Calculations on Li3ZrN2 (R-3m) with DFT-r2SCAN yield a formation energy of -1.03 eV per atom.
With DFT-PBEsol, we obtain for Ba3O2Se (I4/mmm) (remark: doubtful) a hole mass (harmonic mean over directions) of 0.833 m_e.
Calculations on Rb2ScInO4 (P2/m) with DFT-r2SCAN yield a calculated band gap of 3.50 eV.
Calculations on Rb2PtC2 (P-3m1) (in the unit cell of Cs2PtC2) with WC (remark: without LO-TO splitting) yield a highest zone-center phonon of 1767 cm⁻¹. Measurements on unstrained Rb2PtC2 (P-3m1) find a highest zone-centre phonon of 1833 cm⁻¹ (powder, Raman).
Calculations on PbUO2F4 (P-3m1) with DFT-r2SCAN yield a magnetic moment of 0.00 μB per atom.
With DFT-r2SCAN, we obtain for ordered Sn0.5Si0.5 (F-43m) (remark: doubtful: it includes the strain energy of another functional's geometry) an energy of mixing from Sn and Si in the Fd-3m structure of 162.0 meV/atom.
Calculations on CsY2Te3(0001) surface (P-6m2) with DFT-PBE yield a surface energy of 0.27 J/m².
With DFT (LDA), we obtain for Li3Sb (Fm-3m) an electron effective mass of 0.38 electron masses.